Ga(IO₃)₃ (#173) / r2SCAN / electron mass (in the ab plane) 0.97 m_e / electron mass (along c) 1.0 m_e
Y₂Sc₃In₂N₇ (#160) / PBEsol / theoretical smallest direct gap 1.202 eV
Sc₆Ni₇Zn₁₆ (#225) / r2SCAN / mean Bader basin volume (Sc) 12.6 Å³ / mean Bader basin volume (Ni) 15.0 Å³ / mean Bader basin volume (Zn) 15.1 Å³
ordered In₀.₇₅Al₀.₂₅N (#8) / HSE06 with spin–orbit coupling / undoped carriers of each sign (900 K) 5.8e+15 per cm³
NiInF6 (P-1) / r²SCAN+U / mean on site force constant (Ni) 487 N/m / mean on site force constant (In) 311 N/m / mean on site force constant (F) 135 N/m
RbTl₂BiF₆ (#14) / r2SCAN / field gradient Vzz (Rb) -4.74 ×10²¹ V/m² / field gradient's asymmetry (Rb) 0.15 / quadrupole coupling size (Rb) 15.3 MHz / highest NQR line (Rb) 7.68 MHz / field gradient Vzz (Tl) -2.44 ×10²¹ V/m² / field gradient's asymmetry (Tl) 0.46
CaAg2ZrF8 (I-4), (112) surface, ending in F over F and F, from the bulk band edges / HSE06 / surface electron affinity 3.18 eV
YRh₄B₄ (#137), (001) facet, outermost layer half a plane of Y, subsurface Rh₂B₂ / r2SCAN / work function 3.53 eV
Ca2LaRuO6 (P-1) / r2SCAN / elastic constant (C24) -12.1 GPa / elastic constant (C25) 13.3 GPa / elastic constant (C26) -5.7 GPa / elastic constant (C34) -9.2 GPa / elastic constant (C35) -12.8 GPa / elastic constant (C36) 0.6 GPa
C₈H₂₄Br₃N₄O₄Pd (#5) / r²SCAN+rVV10 / daylight through a 10 nm film 97 % / width of hyperbolic range 1.56 eV / mean interband ε2 from 800 to 2500 nm 0.02
Zr3Ni2RhGa3 (P-62m) / r2SCAN / shear modulus 68.0 GPa / Young's modulus 178 GPa / Poisson ratio 0.31 / density 8.08 g/cm³ / hydrostatic bulk modulus 156 GPa / universal anisotropy index 0.78
C₁₃H₁₈ClNO (#2) / r²SCAN+rVV10 shifted to the HSE06 gap / refractive index at long wavelengths 1.70 / electronic permittivity 2.89 / refractive index at 589 nm 1.73 / birefringence at long wavelengths 0.144 / birefringence at 589 nm 0.161 / Abbe number 32
D019 Ti3In (P63/mmc) / LDA / density of states within about 0.2 eV of the Fermi level 0.987 states/eV per atom
Rb₂CeUO₆ (#225) / HSE06 / theoretical band gap 3.63 eV
LaPt3AuB (P6/mmm) / r2SCAN / absorption of a small sphere in water (400 to 700 nm) 17 μm²/μm³ / absorption of a small sphere in water (700 to 1350 nm) 5.4 μm²/μm³
SrPtGa (#198) / MACE-MPA-0 (machine-learned potential) / lowest optical phonon at the zone centre (negative if imaginary) 44.66 cm⁻¹
A15 V₃As, neutral vanadium vacancy (Vac_{V}), V-rich limit / r2SCAN / unrelaxed formation energy 2.37 eV / change of net moment 0.0 μB
Cs₅AuO₂Te (#123), ε = +1.5% along [001], all other strain components zero / PBEsol (remark: doubtful) / hole mass (harmonic mean over directions) 1.717 m_e
AlN(0001)A on top of GaS(0001) / r²SCAN+rVV10 with HSE06 band edges / valence offset (film less substrate) -2.48 eV / conduction offset (film less substrate) 0.889 eV
TaSiAs (#129) / r2SCAN / resistivity times mean free path along worst axis 32.8 ×10⁻¹⁶ Ω m²
KPbAs (#186) / HSE06 / theoretical band gap 0.65 eV
cubic Laves phase LaAl2 (Fd-3m), In substituting for Al, 1 in 16 / PBEsol / substitution energy 0.04 eV
RbCrIO₆ (#5) / r2SCAN / mean Bader charge (Rb) 0.92 e / mean Bader charge (Cr) 2.06 e / mean Bader charge (I) 3.56 e / mean Bader charge (O) -1.09 e
wolframite-type ScNbO₄ / HSE06 / theoretical band gap 5.13 eV; vs observed: band gap = 4.8 eV (monoclinic wolframite-type, powder, UV-vis diffuse reflectance)